| formula | cell volume [Å³], experimental |
|---|---|
| Sr3Ru2O7 (I4/mmm, Z = 2, diffraction) | 311 |